Simulation summary

When hexagonal yttrium disilicide is calculated with DFT-r2SCAN, the absorption of a small sphere in water (400 to 700 nm) is 13 μm²/μm³ and the absorption of a small sphere in water (700 to 1350 nm) is 3.8 μm²/μm³.

When triclinic C₂₀H₁₈CoN₆O₁₀ (P1̄, #2) is calculated with r2SCAN+rVV10, the energy above hull is 166 meV/atom, the cohesive energy is 5.14 eV/atom and the density is 1.82 g/cm³.

We ran DFT-r2SCAN on hexagonal Gd₂Ni₁₂As₇ (P6̄, #174) and found that its nearest neighbours (Ni–As) is 2.24 Å and its nearest neighbours (Gd–As) is 2.97 Å.

We ran r2SCAN+rVV10, against HSE06's band edges on substitutional Te on the I site in tetragonal LiHgI₃ (I4̄, #82) and found that its defect's donor level, below the conduction-band bottom is 1.27 eV, its dopant acceptor level above the valence-band top is 1.31 eV and its defect's deepest level, from the nearer band edge is 1.01 eV.

We ran r2SCAN+rVV10 on Ba3Ce2UAs6 (C2/m) and found that its energy of formation is -1.42 eV/atom.

When Ti5CuSn3 (P63/mcm) is calculated with DFT-r2SCAN, the resistivity times mean free path along worst axis is 35.2 ×10⁻¹⁶ Ω m² and the spin polarisation of current is -4 %.

When tetragonal CaHN (I4mm, #107) is calculated with PBEsol+D3(BJ), the theoretical band gap is 2.18 eV.

We ran AM05 on hexagonal tungsten phosphide (P6₃/mmc, #194) and found that its density of states within about 0.2 eV of the Fermi level is 0.947 states/eV per atom and its mean Fermi velocity is 4.117 10⁵ m/s.

When a Ti₃Si electrode on a-Al₂O₃ is calculated with r2SCAN with HSE06 band edges (remark: a learned potential made the glass; doubtful), the hole barrier is 4.71 eV.

When GaZrMoO6 (P42nm) is calculated with r2SCAN+U, the elastic constant (C11) is 292 GPa, the elastic constant (C12) is 190 GPa, the elastic constant (C13) is 164 GPa, the elastic constant (C33) is 401 GPa, the elastic constant (C44) is 99.4 GPa and the elastic constant (C66) is 191 GPa.

When CaTaN2 (P63/mmc) is calculated with DFT-r2SCAN, the energy of formation is -1.36 eV/atom. As measured, CaTaN2 (R-3m) has a formation enthalpy of -643.7 kJ/mol (powder, high-temperature oxide melt drop solution calorimetry).

We ran r2SCAN with HSE06 band edges on interstitial H in monoclinic Ag₂ZnIn₂S₅ (Cm, #8) (defect formation energy minimized over growth conditions) and found that its formation energy with Fermi level in mid gap is 0.94 eV.

When orthorhombic Lu₃Ge₂Si₂ (Immm, #71) is calculated with DFT-r2SCAN, the bulk modulus is 92 GPa.

We ran DFT-HSE06 on orthorhombic YCrWO₆ (Pna2₁, #33) and found that its theoretical band gap is 3.56 eV.

When substitutional Si on the As site in monoclinic cadmium arsenate (P2₁/c, #14) (4e (0.08, 0.64, 0.89)) is calculated with r2SCAN with HSE06 band edges (remark: further charges may be stable), the zero phonon line (electron capture at charge 0) is 1.86 eV, the relaxation energy (electron capture at charge 0) is 1.42 eV, the mean phonon energy (electron capture at charge 0) is 52 meV, the lower bound on the Huang Rhys factor (electron capture at charge 0) is 27.2 and the classical barrier to nonradiative capture (electron capture at charge 0) is 0.03 eV.

We ran r2SCAN+rVV10 on Rb3K4LiI8 (R-3m) and found that its energy above hull is 38 meV/atom, its cohesive energy is 2.84 eV/atom, its density is 3.44 g/cm³ and its formation energy with spin-orbit coupling is -1.611 eV/atom.

When rhombohedral Sb₄Se₃ (R3̄m, #166) is calculated with PET-OMAD-S (machine-learned potential), the shear modulus (Hill average) is 16.98 GPa, the Young's modulus (Hill average) is 44.45 GPa, the elastic constant C11 is 68.49 GPa, the elastic constant C12 is 26.19 GPa, the elastic constant C13 is 31.88 GPa and the elastic constant C33 is 41.43 GPa.

When YNiAuZn (R3m) is calculated with DFT-r2SCAN, the lowest optical phonon at the zone centre (negative if imaginary) is 91.27 cm⁻¹.

We ran DFT-r2SCAN on tetragonal Na₂BaS₂ (I4/mmm, #139) and found that its energy of formation is -1.61 eV/atom.

We ran DFT-r2SCAN on orthorhombic PtSbSe (Pmn2₁, #31) and found that its bulk modulus is 107 GPa.

When orthorhombic Hf₂ZrCo (Pnma, #62) is calculated with DFT-r2SCAN, the states at the Fermi level is 1.24 per eV per atom.

We ran r2SCAN+rVV10 on the 121Sb Mössbauer parameters of orthorhombic bismuth antimonide (Imm2, #44) and found that its isomer shift against InSb (Sb) is -1.97 mm/s, its quadrupole coupling (Sb) is -2.10 mm/s, its field gradient Vzz (Sb) is 4.79 ×10²¹ V/m² and its field gradient's asymmetry (Sb) is 0.31.

When triclinic Sr₄CuMn₂O₉ (P1, #1) is calculated with r2SCAN+U shifted to the HSE06 gap, the onset of direct absorption at 1 per μm is 3.84 eV, the theoretical onset above band gap is 0.38 eV, the onset of direct absorption at 10 per μm is 4.59 eV, the direct absorption at 589 nm is 0.00 per μm and the efficiency of an ideal solar cell 0.5 μm thick by direct absorption is 0.3 %.

When trigonal CaLaPd₂As₂ (P3̄m1, #164) (uniaxial strain ∥ [112̄0]: +1.2%) is calculated with DFT-PBEsol, the lowest optical phonon at the zone centre (negative if imaginary) is 58.93 cm⁻¹.

We ran DFT-r2SCAN on tetragonal SrPt₂GaSi (P4/nmm, #129) and found that its reflectance (450 nm) is 50 %, its reflectance (550 nm) is 68 %, its reflectance (633 nm) is 67 % and its reflectance (650 nm) is 67 %.

When tetragonal Y₅Sb₄Te (I4/m, #87) is calculated with r2SCAN+rVV10, the permittivity at 633 nm (ε1) is 11 and the permittivity at 633 nm (ε2) is 9.8.

We ran DFT-HSE06 on tetragonal Co₂PtFe₄ (I4mm, #107) and found that its theoretical band gap is 0.00 eV.

We ran DFT-r2SCAN on rhombohedral Rb₃(CO₃)F (R3̄c, #167) and found that its electron Frohlich coupling is 4.59, its electron polaron binding is 157 meV, its electron polaron mass is 1.7 m_e, its hole Frohlich coupling is 15.9 and its mean longitudinal polar phonon is 32 meV.

When triclinic NaMo₂O₄ (P1̄, #2) (spin-unpolarized) is calculated with DFT-HSE06, the energy of formation is -1.90 eV/atom.

We ran r2SCAN + spin-orbit coupling on monoclinic ZnSiP (C2/m, #12) (remark: The undoped crystal's own electrons and holes change the coefficient by 10 μV/K or more up to 10¹⁹ per cm³ at 300 K, up to 10²⁰ at 600 K and up to 10²⁰ at 900 K, and the second set's often at heavier doping and lower temperature too. Those values, of which some even have their sign reversed, hang on the overlap, and on giving electrons and holes the same relaxation time. r2SCAN can close a real gap. HSE06 gives these bands a gap of 0.37 eV) and found that its undoped Seebeck coefficient (third, 300 K) is -2 μV/K, its undoped Seebeck coefficient (third, 600 K) is -52 μV/K and its undoped Seebeck coefficient (third, 900 K) is -134 μV/K.

We ran MS1 on rhombohedral barium zirconium sulfide (R3̄c, #167) and found that its theoretical band gap is 1.38 eV. In the lab, BaZrS3 (Pnma) shows a band gap of 1.94 eV (powder).

When tetragonal Sc₃ZrCu₂ (P4/mmm, #123) is calculated with DFT-PBEsol, the volume is 18.5 Å³/atom.